A sheet of InRhF6 (space group C2/m) (2 layers) was studied in rVV10, where its cleaving energy equals 0.34 J/m².

V3Si2O8 (space group No. 7) was studied in r2SCAN+U, where its net spin moment equals 0.00 μB per atom.

CoPSe (space group No. 14) was studied in DFT (r2SCAN), where its first-neighbor distance r(Co–P) equals 2.21 Å and its first-neighbor distance r(P–Se) equals 2.34 Å.

Within r2SCAN+rVV10, Pd2IrSe6 (space group C2/m) is found to have an exfoliation energy per unit area of 40.9 meV/Å², an energy per atom required to isolate a layer from the bulk of 164 meV/atom, a monolayer density of states at the Fermi level of 0.49 per eV per atom, a work function W of the 2D sheet of 5.68 eV and a monolayer thickness between outermost atomic centers of 2.74 Å.

YCu (space group No. 63) was studied in AM05, where its mean density of states in a window of roughly ±0.2 eV centred on E_F equals 0.842 states/eV per atom and its average v_F equals 3.103 10⁵ m/s.

Within DFT (r2SCAN), TmMg2 Laves phase is found to have a nearest-neighbour Mg–Mg distance of 2.91 Å and a first-neighbor distance r(Tm–Mg) of 3.48 Å.

Rb3PaS4 (space group No. 65) was studied in hybrid DFT (HSE06), where its calculated minimum vertical gap between the valence and conduction bands equals 2.88 eV, its calculated band gap with SOC equals 2.52 eV and its calculated lowest direct energy gap with spin–orbit effects equals 2.66 eV.

Within PBE+D3, β-Ga2O3 is found to have a ΔH_f of -1.90 eV atom⁻¹. In the lab, it shows a formation enthalpy of -1090 kJ/mol (monoclinic beta).

Electrons in AgZnF3 (space group No. 221) was studied in r2SCAN with spin–orbit coupling, where its thermopower at 900 K for a doping level of 1e+18 cm⁻³ equals -531 uV/K, its thermopower at 900 K for a doping level of 1e+19 cm⁻³ equals -335 uV/K and its thermopower at 900 K for a doping level of 1e+20 cm⁻³ equals -153 uV/K.

Within r2SCAN+rVV10, CuZnCr4Te8 (space group No. 216) is found to have a Cr spin moment magnitude (with SOC) of 3.11 μB and a total spin magnetization with SOC of 11.72 μB per formula unit.

MgNi10Pt17Ag8 (space group P-3m1) was studied in DFT (r2SCAN), where its atomic volume equals 14.6 Å³ per atom.

As at the Si position in Be2GeSiP4 (space group No. 82) was studied in hybrid DFT (HSE06), where its transition level ε(0/+) measured from the VBM equals 1.51 eV and its transition level ε(0/+) measured down from the CBM equals 0.07 eV.

MgMnHfS4 (space group No. 74) was studied in DFT (r2SCAN), where its V_zz at the Mg nucleus equals -0.64 ×10²¹ V/m², its magnesium electric field gradient (EFG) asymmetry parameter equals 0.98, its absolute value of the nuclear quadrupole coupling constant of magnesium equals 3.09 MHz, its highest Mg NQR frequency equals 0.819 MHz, its V_zz at the Mn nucleus equals 3.13 ×10²¹ V/m² and its manganese electric field gradient (EFG) asymmetry parameter equals 0.11.

V5Mo6Al (space group No. 65) was studied in DFT (r2SCAN), where its orbital-resolved DOS at E_F for V 3d (eV⁻¹ per V atom) equals 0.98, its orbital-resolved DOS at E_F for Mo 4d (eV⁻¹ per Mo atom) equals 0.56 and its orbital-resolved DOS at E_F for Al 3p (eV⁻¹ per Al atom) equals 0.27.

A self-trapped electron in ordered ZnSe0.75S0.25 (space group No. 215) was studied in DFT (r2SCAN) (remark: no self-trapped carrier was found), where its polaron self-trapping energy equals 0.00 eV.

Within r2SCAN+D4, Mg2SiSe4 (space group No. 121) is found to have a mean high-frequency relative permittivity of 4.604, a directionally averaged long-wavelength refractive index of 2.146 and a double refraction (n_e − n_o) of 0.008.

K2CeSb2S6 (space group No. 12) was studied in r2SCAN+rVV10, where its ⟨V_Bader⟩(K) equals 22.0 Å3, its ⟨V_Bader⟩(Ce) equals 18.7 Å3, its ⟨V_Bader⟩(Sb) equals 20.2 Å3 and its ⟨V_Bader⟩(S) equals 32.8 Å3.

Within r2SCAN+rVV10 shifted to the HSE06 gap, K3NdBi2Se6 (space group No. 12) is found to have an index of refraction at 589 nm for light polarized perpendicular to the ab-plane of 2.78, a refractive index along the b axis at 589 nm of 3.17 and a n_a(589 nm) of 3.17.

PdC10N2H10Cl6 (space group No. 2) was studied in hybrid DFT (HSE06), where its calculated minimum vertical gap between the valence and conduction bands equals 3.48 eV and its calculated band gap with SOC equals 3.36 eV.

Ta3AlN (space group No. 63) was studied in DFT (r2SCAN), where its ΔH_f equals -0.69 eV atom⁻¹.

Within r2SCAN+rVV10, Y6NiBi2 (space group No. 189) is found to have a K_0 of 62 GPa.

VAu4 (space group No. 87) was studied in DFT (r2SCAN), where its orbital-resolved DOS at E_F for V 3d (eV⁻¹ per V atom) equals 1.14 and its orbital-resolved DOS at E_F for Au 5d (eV⁻¹ per Au atom) equals 0.080.

Within r2SCAN with spin–orbit coupling, Ge4TeSe3 (space group Pmn21) (remark: The undoped crystal's own electrons and holes change the coefficient by 10 μV/K or more up to 10¹⁸ per cm³ at 600 K and up to 10¹⁹ at 900 K, and the second set's often at heavier doping and lower temperature too. Those values hang on the gap, and on giving electrons and holes the same relaxation time. r2SCAN usually makes a gap too narrow. HSE06 gives these bands a gap of 0.81 eV) is found to have a ratio of c-axis electrical conductivity to relaxation time at 300 K without doping of 5.2e-06 ×10¹⁸ per Ω m s, a ratio of c-axis electrical conductivity to relaxation time at 600 K without doping of 0.0087 ×10¹⁸ per Ω m s and a ratio of c-axis electrical conductivity to relaxation time at 900 K without doping of 0.16 ×10¹⁸ per Ω m s.

YSc2Ni4Ge4 (space group No. 71) was studied in DFT (r2SCAN), where its second-order elastic constant C11 equals 235 GPa, its second-order elastic constant C12 equals 84.1 GPa, its second-order elastic constant C13 equals 80.6 GPa, its second-order elastic constant C22 equals 268 GPa, its second-order elastic constant C23 equals 59.5 GPa and its second-order elastic constant C33 equals 264 GPa.

Rb2AsOF5 (space group No. 107) (-0.5% biaxial strain in the (110) plane) was studied in DFT (PBEsol), where its E_strain equals 0.076 meV/atom and its mean biaxial stress (tension positive) equals -0.140 GPa.

Within r2SCAN+rVV10, a-C43Si31H26 (mass density 1.889 g cm⁻³) (remark: a learned potential made the glass; this method failed its lab check; its conductivities tend to be low) is found to have a k_AF (T = 300 K) of 0.718 W/mK and a thermal diffusivity D at T = 300 K of 0.444 mm²/s.

BaCeGeO5 (space group No. 15) was studied in DFT (r2SCAN), where its hole eff. mass (2° from c) equals 0.79 m₀, its hole effective mass along [010] equals 20 m₀ and its valence-band hole effective mass at an angle of 2° to the reciprocal axis a* equals 31 m₀.

Mg3Pd2In2 (space group No. 166) was studied in DFT (r2SCAN), where its spectral width of the indefinite-permittivity range equals 0.00 eV and its mean imaginary part of the interband dielectric function from 800 to 2500 nm equals 23.

P at the Si position adjacent to P at the C position in 4H-SiC (space group No. 186) was studied in hybrid DFT (HSE06), where its pair binding energy for P_C• + P_Si• -> (P_C-P_Si)•• (energy released on pairing) equals -0.41 eV and its pair binding energy for P_C• + P_Si• + 2 e⁻ -> (P_C-P_Si)× (energy released on pairing) equals 0.94 eV.

Rb vacancy in RbSn2(PO4)3 (space group R-3) (site 3a at 0 0 0) was studied in r2SCAN with HSE06 band edges (remark: further charges may be stable), where its spectral width of the emission at T = 300 K (e⁻ capture, initial q = 0) equals 0.84 eV.

Within r2SCAN+rVV10 with HSE06 band edges, Cl on S's site in Ta2Sb2S7 (space group Imm2) (site 4d at 0 0.39 0.58, in the growth that favours it most) (remark: further charges may be stable) is found to have an E_form (E_F at midgap) of 0.97 eV.

Within PBEsol with spin–orbit coupling, WCoP2 (space group No. 194) is found to have a Δ_SC of 0.13 meV, a spread in the pairing gap Δ of 64 %, a London penetration depth λ_L of 54 nm, a SC coherence length (ξ) of 500 nm, a phonon-enhanced Sommerfeld coefficient of 6.5 mJ/(K² mol of formula units) and an electronic density of states N(E_F) for both spin directions of 0.48 per eV per atom.